Calculated properties

## CaMg2Pd3 in P4/mmm
optPBE-vdW results
remark: doubtful
density of states within about 0.2 eV of the Fermi energy: 0.378 states/eV per atom

## triclinic C₈H₁₈O₁₂U in P1̄, #2
r²SCAN+rVV10 results
number of electrons in occupied 2p states per C atom: 2.5
C 2p-band center vs. VBM (occupied states): -4.09 eV
number of electrons in occupied 2p states per O atom: 4.6
O 2p-band center vs. VBM (occupied states): -2.84 eV

## cubic Al₈AsN₇ in F4̄3m, #216
r²SCAN results
average κL at room temperature: 54.06 W m⁻¹ K⁻¹
mean phonon thermal conductivity κph at room temperature, excluding phonon-isotope scattering: 54.07 W m⁻¹ K⁻¹

## tetragonal La₃YRu₈P₈ in P4/mmm, #123
r²SCAN results
average imaginary part of the interband relative permittivity (800–2500 nm): 17

## MgCoSn2O6 in R3
r²SCAN results
CBM effective mass: 0.29 m0

## wurtzite-stannite Cu2HgGeS4 in Pmn21, Li on Hg's site, in the growth that favours it most
r²SCAN with HSE06 band edges results
formation energy at the VBM for charge state 0: 0.73 eV
formation energy at the VBM for charge state -1: 0.78 eV

## cubic TiRuAl₂ in F4̄3m, #216
r²SCAN results
formation energy per atom: -0.63 eV per atom

## Y2Ir3PtAl4 in P-4m2
r²SCAN results
CIELAB lightness L*: 77
a* value: 3
CIELAB b* (+ yellow, − blue): -4
CIE 1976 a,b chroma: 5

## triclinic C₁₇H₁₁N₅O₂ in P1̄, #2
r²SCAN+rVV10 results
formation energy per atom: 0.05 eV per atom

## hexagonal W₂Co₃P in P6₃/mmc, #194
r²SCAN results
incompressibility: 322 GPa

## orthorhombic MgTa₂S₄ in Pnnm, #58
Meep, on r²SCAN with the gap of HSE06 results
wire-grid polarizer extinction ratio at 365 nm: 20.8 dB
WGP transmittance at 365 nm: 68 %

## cubic Ca₆GeO₈ in Fm3̄m, #225
rigid-ion Morse (force field) results
lowest optical phonon frequency at Γ (imaginary shown as negative): 140.4 cm-1

## orthorhombic HfZrCo₂Zn in Imm2, #44
r²SCAN results
θCW: 248 K

## orthorhombic BaYAgSe₃ in Cmcm, #63
PET-OMAD-S (machine-learned potential) results
volume per atom: 26.0 A^3/atom
measured: volume = 26.36 Å³/atom (diffraction)

## cubic TaMnRuGa in F4̄3m, #216
r²SCAN results
size of the spin moment per manganese atom with spin-orbit interaction included: 3.29 μ_B

## orthorhombic InWO₄ in Cmmm, #65
r²SCAN+U shifted to the HSE06 gap results
index of refraction for a-polarized light (589 nm): 2.54
b-axis refractive index at 589 nm: 2.19
index of refraction along c at a wavelength of 589 nm: 2.45

## 3R-zirconium dichloride
r²SCAN and r²SCAN+rVV10 results
max. EO coefficient rij: 5.34 pm/V
(n³r)_max: 206 pm/V
maximum n³r/ε with ε along the applied field: 18.7 pm/V

## triclinic SrAg₂SiS₃Se in P1, #1
PET-OMAD-S (machine-learned potential) results
Voigt–Reuss–Hill shear modulus: 18.22 GPa
polycrystalline Young's modulus (Hill): 48.54 GPa
νH: 0.332
longitudinal wave velocity of the polycrystalline aggregate: 3.881 km/s
aggregate shear-wave velocity VS: 1.947 km/s
elastic Debye temperature θD: 232.5 K

## tetragonal UPb in I4₁/amd, #141
r²SCAN results
real part of the dielectric function at 633 nm: 4.4
imaginary dielectric function ε2(633 nm): 26

## monoclinic zirconium selenite in P2₁/c, #14
r²SCAN results
band gap pressure coefficient: -73.9 meV/GPa
theoretical change in band gap per unit volumetric strain: 2.22 eV
theoretical slope of the minimum direct gap vs. ln(V/V0): 2.22 eV
bulk modulus under hydrostatic loading: 30.0 GPa

## tetragonal RhIr₂ in P4/mmm, #123
r²SCAN results
average volume of rhodium atoms by Bader partitioning: 13.1 Å³
average volume of iridium atoms by Bader partitioning: 14.5 Å³

## orthorhombic strontium orthostannate in Cmce, #64
HSE results
theoretical Eg^dir: 4.81 eV
density: 5.73 g cm⁻³
ΔE vs. competing phases: -11 meV atom⁻¹
measured: optical gap = 4.6 eV (roughly, at an unstated temperature, by optical absorption)

## monoclinic In₂ZrF₆ in C2/m, #12, +1% uniaxial strain parallel to [100]
GGA-PBEsol results
static dielectric constant ε0: 24.3

## triclinic Cs₂Li₂TiO₄ in P1̄, #2
r²SCAN shifted to the HSE06 gap results
n∞: 1.79
ε∞: 3.20
refractive index at 589 nm: 1.82
static electronic birefringence: 0.040
optical anisotropy Δn (589 nm): 0.043
Abbe coefficient: 39

## AgScSe₂ (101̄0)/tin monosulfide (100) stack
r²SCAN+rVV10 results
work of separation: 0.36 J/m^2
smallest cross-interface atomic separation: 2.84 angstrom
interface dipole Δ: 0.86 eV

## monoclinic hafnium dioxide in P2₁/c, #14, Er incorporated on the Hf sublattice
r²SCAN with HSE06 band edges results
zero-phonon line for electron capture in charge state 0: 4.92 eV
relaxation energy E_rel (electron capture, initial charge 0): 1.06 eV
average phonon energy ⟨ħω⟩ for electron trapping at a defect of charge 0: 48 meV
Huang–Rhys factor (lower bound) for electron capture in the 0 charge state: 22.0
classical activation energy for non-radiative electron capture by a centre of charge 0: 3.49 eV
emission maximum assuming radiative electron capture by a center of charge 0: 3.85 eV

## Th3P4-type Pa₃As₄, P incorporated on the As sublattice, substituted fraction x = 1/16
HSE results
density of states within about 0.4 eV of the Fermi energy: 0.968 states/eV per atom

## tetragonal FePd₂ (103) in I4/mmm, #139, slab: large
RPBE results
sulfur adsorption energy calculated with the RPBE functional: -1.397 eV

## hexagonal MnAl₅ (101̄0) in P6̄2m, #189
r²SCAN results
surface energy: 1.19 J/m^2

## LaWN2 in P4/mmm
r²SCAN results
net magnetization: 0.00 μB/atom

## tetragonal Hf₄CoAu in P4/mmm, #123
r²SCAN results
size of the spin moment per cobalt atom with spin-orbit interaction included: 1.35 μ_B

## NiAu2 in Cmcm
MACE-MPA-0 (machine-learned potential) results
Voigt–Reuss–Hill shear modulus: 34.45 GPa
polycrystalline Young's modulus (Hill): 95.77 GPa
largest normal-mode wavenumber at the simulation cell's Brillouin-zone center: 158.5 cm-1
total energy with respect to the I4/mmm-ordered phase: 39.77 meV atom⁻¹
νH: 0.390
longitudinal wave velocity of the polycrystalline aggregate: 3.462 km/s